[r2SCAN] Cu2ZrSeS2 (C2/m, monoclinic): single-crystal elastic constant C46 = 1.5 GPa
[r²SCAN+rVV10] CsGdCdTe3 (Cmcm, orthorhombic): single-crystal elastic constant C11 = 49.8 GPa, single-crystal elastic constant C12 = 13.4 GPa, single-crystal elastic constant C13 = 9.9 GPa, single-crystal elastic constant C22 = 26.2 GPa, single-crystal elastic constant C23 = 9.5 GPa, single-crystal elastic constant C33 = 62.4 GPa
[r²SCAN+U+rVV10] FeNF2 (C2/m, monoclinic): single-crystal elastic constant C46 = 0.0 GPa
[r²SCAN+rVV10] Ba4RhAg (C2/c): single-crystal elastic constant C11 = 32.1 GPa, single-crystal elastic constant C12 = 9.0 GPa, single-crystal elastic constant C13 = 18.9 GPa, single-crystal elastic constant C22 = 24.8 GPa, single-crystal elastic constant C23 = 2.6 GPa, single-crystal elastic constant C33 = 26.6 GPa
[r2SCAN] Sc4Pt2Cu (R-3m, rhombohedral): single-crystal elastic constant C11 = 154 GPa, single-crystal elastic constant C12 = 98.7 GPa, single-crystal elastic constant C13 = 84.5 GPa, single-crystal elastic constant C33 = 156 GPa, single-crystal elastic constant C44 = 41.0 GPa, single-crystal elastic constant C14 = -1.7 GPa
[r2SCAN] AgPdAuO4 (Imma, orthorhombic): single-crystal elastic constant C11 = 172 GPa, single-crystal elastic constant C12 = 72.1 GPa, single-crystal elastic constant C13 = 116 GPa, single-crystal elastic constant C22 = 183 GPa, single-crystal elastic constant C23 = 99.3 GPa, single-crystal elastic constant C33 = 192 GPa
[r²SCAN+rVV10] PbC10N2H8Br2 (C2/m): single-crystal elastic constant C44 = 0.7 GPa, single-crystal elastic constant C55 = 9.5 GPa, single-crystal elastic constant C66 = 2.8 GPa, single-crystal elastic constant C15 = -6.4 GPa, single-crystal elastic constant C25 = 0.0 GPa, single-crystal elastic constant C35 = 0.3 GPa
[r2SCAN] AgSe2 (Pnnm, orthorhombic): single-crystal elastic constant C11 = 88.3 GPa, single-crystal elastic constant C12 = 51.1 GPa, single-crystal elastic constant C13 = 46.5 GPa, single-crystal elastic constant C22 = 78.6 GPa, single-crystal elastic constant C23 = 43.5 GPa, single-crystal elastic constant C33 = 67.6 GPa
[r2SCAN] SrCaAg4In2 (R-3m, rhombohedral): single-crystal elastic constant C11 = 108 GPa, single-crystal elastic constant C12 = 44.2 GPa, single-crystal elastic constant C13 = 26.7 GPa, single-crystal elastic constant C33 = 24.4 GPa, single-crystal elastic constant C44 = 20.3 GPa, single-crystal elastic constant C14 = -9.5 GPa
[r2SCAN] MgRu2Si (Cmcm, orthorhombic): single-crystal elastic constant C11 = 268 GPa, single-crystal elastic constant C12 = 84.9 GPa, single-crystal elastic constant C13 = 146 GPa, single-crystal elastic constant C22 = 206 GPa, single-crystal elastic constant C23 = 160 GPa, single-crystal elastic constant C33 = 270 GPa
[r²SCAN+rVV10] C10H10ClNO4 (P2_1/m, monoclinic): single-crystal elastic constant C46 = 3.7 GPa
[r2SCAN] wadsleyite (Mg2SiO4): single-crystal elastic constant C11 = 371 GPa, single-crystal elastic constant C12 = 72.0 GPa, single-crystal elastic constant C13 = 98.9 GPa, single-crystal elastic constant C22 = 371 GPa, single-crystal elastic constant C23 = 101 GPa, single-crystal elastic constant C33 = 272 GPa
[r2SCAN] zircon TbVO4: single-crystal elastic constant C11 = 260 GPa, single-crystal elastic constant C12 = 48.9 GPa, single-crystal elastic constant C13 = 89.2 GPa, single-crystal elastic constant C33 = 328 GPa, single-crystal elastic constant C44 = 48.8 GPa, single-crystal elastic constant C66 = 16.8 GPa [experimental value: C11 = 240 GPa, C12 = 55 GPa, C66 = 13.1 GPa]
[r2SCAN] Pd3Te (I-4, tetragonal): single-crystal elastic constant C16 = 1.6 GPa
[r²SCAN+rVV10] MgSnAsP (Cc, monoclinic): single-crystal elastic constant C46 = -0.4 GPa
[r2SCAN] Sr5Mg18Si13 (P-62m, hexagonal): single-crystal elastic constant C11 = 119 GPa, single-crystal elastic constant C12 = 31.7 GPa, single-crystal elastic constant C13 = 19.9 GPa, single-crystal elastic constant C33 = 120 GPa, single-crystal elastic constant C44 = 36.5 GPa
[r2SCAN] SrIn (Cmcm, orthorhombic): single-crystal elastic constant C44 = 28.5 GPa, single-crystal elastic constant C55 = 32.0 GPa, single-crystal elastic constant C66 = 11.3 GPa
[r2SCAN] Ti5MnPt6 (Immm, orthorhombic): single-crystal elastic constant C44 = 113 GPa, single-crystal elastic constant C55 = 146 GPa, single-crystal elastic constant C66 = 115 GPa
[r2SCAN] Cu2Ge(PO4)2(OH)2·4H2O (P21/c): single-crystal elastic constant C11 = 131 GPa, single-crystal elastic constant C12 = 12.6 GPa, single-crystal elastic constant C13 = 20.5 GPa, single-crystal elastic constant C22 = 45.2 GPa, single-crystal elastic constant C23 = 19.1 GPa, single-crystal elastic constant C33 = 87.4 GPa
[r2SCAN] Cu2MgSiTeSe3 (Cm, monoclinic): single-crystal elastic constant C11 = 103 GPa, single-crystal elastic constant C12 = 35.3 GPa, single-crystal elastic constant C13 = 49.2 GPa, single-crystal elastic constant C22 = 106 GPa, single-crystal elastic constant C23 = 52.3 GPa, single-crystal elastic constant C33 = 77.9 GPa
[r²SCAN+rVV10] C12H8CoCuN8O4 (C2/c, monoclinic): single-crystal elastic constant C46 = -5.3 GPa
[r²SCAN+rVV10] Ba6RhO2 (C2/m, monoclinic): single-crystal elastic constant C11 = 18.6 GPa, single-crystal elastic constant C12 = 3.9 GPa, single-crystal elastic constant C13 = 8.2 GPa, single-crystal elastic constant C22 = 29.5 GPa, single-crystal elastic constant C23 = 7.1 GPa, single-crystal elastic constant C33 = 25.9 GPa
[r2SCAN] MgRu2P (Cmcm, orthorhombic): single-crystal elastic constant C11 = 285 GPa, single-crystal elastic constant C12 = 101 GPa, single-crystal elastic constant C13 = 102 GPa, single-crystal elastic constant C22 = 199 GPa, single-crystal elastic constant C23 = 118 GPa, single-crystal elastic constant C33 = 364 GPa
[r2SCAN] YNi3Rh2 (Cmmm, orthorhombic): single-crystal elastic constant C44 = 81.4 GPa, single-crystal elastic constant C55 = 71.1 GPa, single-crystal elastic constant C66 = 71.1 GPa
[r²SCAN+rVV10] K2Ti(OH)6 (R-3, rhombohedral): single-crystal elastic constant C15 = -1.8 GPa
[r²SCAN+rVV10] C18H32CuN2O8P2 (P-1, triclinic): single-crystal elastic constant C45 = -0.8 GPa, single-crystal elastic constant C46 = 0.8 GPa, single-crystal elastic constant C56 = 0.8 GPa
[r2SCAN] Hf2CuAu3 (P4mm, tetragonal) (remark: elastically unstable): single-crystal elastic constant C11 = 170 GPa, single-crystal elastic constant C12 = 175 GPa, single-crystal elastic constant C13 = 130 GPa, single-crystal elastic constant C33 = 274 GPa, single-crystal elastic constant C44 = 62.0 GPa, single-crystal elastic constant C66 = 109 GPa
[r²SCAN+U+rVV10] W6PCl17 (C2, monoclinic): single-crystal elastic constant C11 = 30.1 GPa, single-crystal elastic constant C12 = 8.7 GPa, single-crystal elastic constant C13 = 7.5 GPa, single-crystal elastic constant C22 = 30.5 GPa, single-crystal elastic constant C23 = 11.1 GPa, single-crystal elastic constant C33 = 34.3 GPa
[r²SCAN+rVV10] TeO2 (P-1, triclinic): single-crystal elastic constant C44 = 30.7 GPa, single-crystal elastic constant C55 = 31.0 GPa, single-crystal elastic constant C66 = 27.0 GPa, single-crystal elastic constant C14 = -5.0 GPa, single-crystal elastic constant C15 = 6.9 GPa, single-crystal elastic constant C16 = 7.7 GPa
[r2SCAN] CuAuF5 (P-1, triclinic): single-crystal elastic constant C24 = 1.0 GPa, single-crystal elastic constant C25 = 6.2 GPa, single-crystal elastic constant C26 = 7.7 GPa, single-crystal elastic constant C34 = 1.2 GPa, single-crystal elastic constant C35 = 9.0 GPa, single-crystal elastic constant C36 = 10.0 GPa
[r2SCAN] TaV4W (F-43m): single-crystal elastic constant C11 = 360 GPa, single-crystal elastic constant C12 = 170 GPa, single-crystal elastic constant C44 = 94.4 GPa
[r²SCAN+rVV10] C26H32N2O8 (P-1, triclinic): single-crystal elastic constant C24 = -0.5 GPa, single-crystal elastic constant C25 = 0.9 GPa, single-crystal elastic constant C26 = -2.0 GPa, single-crystal elastic constant C34 = 3.8 GPa, single-crystal elastic constant C35 = 0.9 GPa, single-crystal elastic constant C36 = 2.7 GPa